PBEsol gives Ti4Al3 (space group P6/mmm) (under uniaxial strain of -1% in the [11-20] direction) a calculated band gap of 0.00 eV.
r2SCAN + spin-orbit coupling gives free holes in Ba3V2Se8 (space group R-3m) (remark: The undoped crystal's own electrons and holes change the coefficient by 10 μV/K or more up to 10¹⁸ per cm³ at 900 K, and the second set's often at heavier doping and lower temperature too. Those values hang on the gap, and on giving electrons and holes the same relaxation time. r2SCAN usually makes a gap too narrow. HSE06 gives these bands a gap of 1.50 eV) a Seebeck coefficient at 300 K (doping 1e+18 per cm³) of 486 μV/K, a Seebeck coefficient at 300 K (doping 1e+19 per cm³) of 288 μV/K, a Seebeck coefficient at 300 K (doping 1e+20 per cm³) of 99 μV/K and a Seebeck coefficient at 300 K (doping 1e+21 per cm³) of 54 μV/K.
r2SCAN predicts that GdNi4P2 (space group P42/mnm) has a field gradient Vzz (Gd) of -7.09 ×10²¹ V/m², a field gradient's asymmetry (Gd) of 0.07, a quadrupole coupling size (Gd) of 218 MHz, a highest NQR line (Gd) of 109 MHz, a field gradient Vzz (Ni) of -1.74 ×10²¹ V/m² and a field gradient's asymmetry (Ni) of 0.17.
HSE06 gives negative charge carriers (e⁻) in PrOI (praseodymium oxyiodide) (space group P4/nmm) a highest power factor over relaxation time (300 K) of 31 ×10¹⁰ W/(m K² s), a highest power factor over relaxation time (600 K) of 63 ×10¹⁰ W/(m K² s) and a highest power factor over relaxation time (900 K) of 87 ×10¹⁰ W/(m K² s).
r2SCAN+U predicts that MgMnP4O12 (space group C2/c) has a field gradient Vzz (Mg) of 0.65 ×10²¹ V/m², a field gradient's asymmetry (Mg) of 0.09, a quadrupole coupling size (Mg) of 3.14 MHz, a highest NQR line (Mg) of 0.941 MHz, a field gradient Vzz (Mn) of 3.24 ×10²¹ V/m² and a field gradient's asymmetry (Mn) of 0.78.
r2SCAN predicts that BaYCo4P4 (space group P4/mmm) has a calculated band gap of 0.00 eV.
r2SCAN+rVV10 predicts that Sb2SeBr (space group R-3m) has a nearest neighbours (Sb–Se) of 2.79 Å, a nearest neighbours (Sb–Sb) of 2.85 Å and a nearest neighbours (Sb–Br) of 3.01 Å.
r2SCAN predicts that the (100) face of GdPtSb (space group F-43m) (GdSb termination above Pt, from the bulk band edges) has a surface electron affinity of 3.02 eV.
r2SCAN+rVV10 gives C14H14Br2N6O (space group P-1) a distance to the next valence band of 0.00 eV.
PET-MAD-S 1.6 (machine-learned potential) predicts that TaIrSi (space group F-43m) has a volume of 17.4 Å³ per atom. When TaIrSi (Pnma) is measured, the volume is 14.64 Å³/atom (diffraction).
r2SCAN predicts that Ca2YScS4 (space group P2/m) has an elastic constant (C44) of 68.5 GPa, an elastic constant (C55) of 68.3 GPa, an elastic constant (C66) of 55.1 GPa, an elastic constant (C15) of -21.0 GPa, an elastic constant (C25) of 20.8 GPa and an elastic constant (C35) of 0.2 GPa.
PBEsol gives a neutral palladium vacancy (site 1 of 3) in Y2Pd4ZnSi3 (space group P-4m2) (30-atom supercell) a density of states within about 0.4 eV of the Fermi level of 0.514 states/eV per atom.
r2SCAN+rVV10 gives rock-salt SrSe (space group Fm-3m) (at 600 K) a cubic forces at classical thermal displacements percent of harmonic of 24, a four phonon percent of heat carrying phonons scattering of 29 and a tunnelling percent of conductivity of 1.
r2SCAN+rVV10 predicts that Zn2IrBr8 (space group C2/m) has an electron effective mass of 6.30 electron masses.
r2SCAN predicts that Sr3MgIn3 (space group C2/m) has a field gradient Vzz (Mg) of 0.63 ×10²¹ V/m², a field gradient's asymmetry (Mg) of 0.67, a quadrupole coupling size (Mg) of 3.05 MHz and a highest NQR line (Mg) of 0.852 MHz.
PET-MAD-S 1.6 (machine-learned potential) gives Mg3NP (space group Pm-3m) a volume of 14.2 Å³ per atom.
rVV10 predicts that CaMn2O8 (space group P-3m1) (remark: without LO-TO splitting) has a highest zone-center phonon of 960 cm⁻¹.
r2SCAN gives B2 cadmium oxide (remark: has imaginary modes; may be too low, without LO-TO splitting) a highest phonon frequency of 457 cm-1.
AMSET without the carriers' screening of phonons (r2SCAN's bands fitted to HSE06's, with spin-orbit coupling) gives MgZrN2 (space group I41/amd) a mobility of holes at 600 K by AMSET of 19 cm²/(V s), a peak power factor with holes at 600 K by AMSET of 11.8 μW/(cm K²), a Seebeck coefficient with 10¹⁹ holes per cm³ at 600 K by AMSET of 370 μV/K, a peak figure of merit with holes at 600 K for an assumed lattice of 0.44, a mobility of holes at 600 K by AMSET along the second-best axis of 20 cm²/(V s) and a rate at which polar phonons scatter holes in the pure crystal at 600 K of 128.8 per ps.
PET-OMAD-S (machine-learned potential) predicts that MgZnSi2Sb4 (space group I-4) has a shear modulus (Hill average) of 23.46 GPa, a Young's modulus (Hill average) of 60.81 GPa, an elastic constant C11 of 71.60 GPa, an elastic constant C12 of 38.85 GPa, an elastic constant C13 of 39.73 GPa and an elastic constant C33 of 67.11 GPa.
r2SCAN predicts that the (001) face of Y2CdGe2 (space group P4/mbm) (2 Y termination above CdGe2) has a work function of 3.60 eV.
r2SCAN predicts that Ta3V8Al (space group P3m1) has a reflectance (450 nm) of 59 %, a reflectance (550 nm) of 58 %, a reflectance (633 nm) of 59 % and a reflectance (650 nm) of 59 %.
r2SCAN gives IrP3O9 (space group Cc) a shear modulus of 41.2 GPa, a Young's modulus of 102 GPa, a Poisson ratio of 0.24, a density of 4.53 g/cm³, a hydrostatic bulk modulus of 64.2 GPa and a universal anisotropy index of 0.92.
r2SCAN+U predicts that BaNiInO4 (space group P-1) has a calculated least direct gap of 0.43 eV.